Computed values

Formula; Symmetry; Case; Functional; Remark; Result; measured
MoVTe4; P-6m2; -; r2SCAN+rVV10; -; "NN V–Te separation 2.70 Å; NN Mo–Te separation 2.73 Å"; -
HfCoNiSn; F-43m; -; r²SCAN; -; "intensity reflection coefficient at 450 nm 43 %; intensity reflection coefficient at 550 nm 44 %; intensity reflection coefficient at 633 nm 40 %; intensity reflection coefficient at 650 nm 43 %"; -
Rh2AuZn3; P4/mmm; -; r²SCAN; -; "Rh 4d partial density of states at the Fermi level per eV per Rh atom 0.41; Au 5d partial density of states at the Fermi level per eV per Au atom 0.041; Zn 3d partial density of states at the Fermi level per eV per Zn atom 0.010"; -
Pd5Ba2Sb4; Fmmm; -; r2SCAN+rVV10; -; "L* value 73; CIELAB a* -2; yellowness (b*) 9; C* 9"; -
CdHg2Te2Se; Cmc21; interstitial chlorine atom (Cl_i); a hydrogen-like model (on r2SCAN+rVV10's band mass); a hydrogen-like estimate; "donor ionisation energy EC − ED calculated with HSE06 0.00 eV; HSE06-calculated depth ΔE of the deepest defect level from the closer of Ec and Ev 0.00 eV"; -
CaSc4Al5; P4/mmm; -; r²SCAN; -; "Ca 3d partial density of states at the Fermi level per eV per Ca atom 0.33; Sc 3d partial density of states at the Fermi level per eV per Sc atom 0.66; Al 3p partial density of states at the Fermi level per eV per Al atom 0.16"; -
Rh4ScLa2Sb3; P-4m2; 121Sb Mössbauer spectrum; r²SCAN; -; ⟨δ⟩ relative to InSb 2.36 mm/s; -
Pb3CaCl4F4; P4mm; -; r²SCAN; -; "ΔE_hull 30 meV atom⁻¹; crystal binding energy relative to isolated atoms 4.00 eV atom⁻¹; ρ_calc 6.20 g cm⁻³; ΔEf with SOC -2.307 eV atom⁻¹"; -
film of AlInP2(112) [P-4m2] [zincblende (110)] on Si3Ge(112) [P-4m2] [diamond structure (110)]; -; -; r2SCAN+rVV10 with dielectric-dependent hybrid r2SCAN band edges; not checked against measurements; "hole barrier from AlInP2 into Si3Ge -0.88 eV; electron barrier from Si3Ge into AlInP2 0.69 eV"; -
wurtzite GaN; P63mc; electrons; HSE06 + spin-orbit coupling; -; "peak τ-scaled power factor σS²/τ at 300 K 1.8 ×10¹⁰ W/(m K² s); peak τ-scaled power factor σS²/τ at 600 K 5.1 ×10¹⁰ W/(m K² s); peak τ-scaled power factor σS²/τ at 900 K 9.2 ×10¹⁰ W/(m K² s)"; -
a-Ti0.4Al0.33Hf0.27O1.835; -; -; r2SCAN+rVV10; "a learned potential made the glass; this method failed its lab check; its conductivities tend to be low"; "κAF at 100 K 0.425 W m⁻¹ K⁻¹; κAF at 150 K 0.640 W m⁻¹ K⁻¹; κAF at 200 K 0.808 W m⁻¹ K⁻¹; κAF at 250 K 0.933 W m⁻¹ K⁻¹; κAF at 400 K 1.14 W m⁻¹ K⁻¹; κAF at 500 K 1.21 W m⁻¹ K⁻¹"; -
K2Au2USe4; C2/m; -; r2SCAN+rVV10; -; "effective density of states in the valence band at 300 K 4.5e+19 cm^-3; splitting between the top valence band and the next same-spin band 0.36 eV; magnitude of the VBM offset between spin channels 0.30 eV"; -
Fe7Si; I4/mmm; (101) facet, half a layer of Si termination above Fe; r²SCAN; -; tensile surface stress τ averaged over in-plane directions 1.6 N/m; -
a-Al0.56Si0.26Zn0.18O1.54; -; -; r2SCAN with HSE06's shift; a learned potential made the glass; "calculated Tauc-plot optical bandgap 4.823 eV; refractive index at a wavelength of 633 nm 1.653"; -
CrW5; P4/mmm; constrained to the V5Cr lattice; GGA-PBEsol; -; lowest optical phonon frequency at Γ (imaginary shown as negative) 110.9 cm^-1; -
CsInTeO3Br2; P-1; -; HSE; -; calculated band gap Eg 4.3 eV; -
FeSi2; P4/mmm; -0.8% (001) biaxial strain; r²SCAN; -; lowest optical phonon frequency at Γ (imaginary shown as negative) 243.6 cm^-1; -
AlMg2AgTe4; I-42m; vacant silver site (Va_Ag), optimal growth conditions for forming the defect; r2SCAN+rVV10 with HSE06 band edges; further charges may be stable; "formation energy at the VBM for charge state 0 1.02 eV; formation energy at the VBM for charge state -1 1.42 eV"; -
Al6Cu3Co; P3m1; -1.5% uniaxial deformation along [1-100]; SG4; -; density of states within about 0.2 eV of the Fermi energy 0.195 states/eV per atom; -
PtRb2H6; Fm-3m; -; r²SCAN; -; me* 0.69 m_0; -
NaCl-type InAs; -; -; GFN1-xTB (tight binding); -; average volume per atom 20 Å³ per atom; InAs (F-43m): volume = 27.79 Å³/atom (diffraction)
GaCo4Fe3; P4/mmm; -; r²SCAN; -; "NN Fe–Co separation 2.44 Å; NN Co–Ga separation 2.48 Å"; -
TaNb7Mn16Sn8; Pmm2; (012) surface; r²SCAN; -; specific surface energy 1.3 J/m^2; -
LaAsP4; P21/m; -; r²SCAN; -; "m*_DOS (electrons) 0.55 m_0; Nc at 300 K 1e+19 cm^-3; CB1–CB2 separation 0.78 eV; effective hole mass 1.1 m_0; hole DOS mass mdh 1.6 m_0; effective density of states in the valence band at 300 K 5.1e+19 cm^-3"; -